Computed values

compound, space group, system, method, remark, volume [A^3/atom], experiment
BeHgZn2Te4, P-4m2, -, PBEsol, -, 27.9, -
gray As, -, +2% uniaxial strain along [1-100], PET-OMAD-S+D3(BJ) (machine-learned potential), doubtful: it relaxed to a cell whose proportions differ from the given one's by over 8%, 19.8, "unstrained As (R-3m): volume 21.52 Å³/atom (299 K, diffraction)"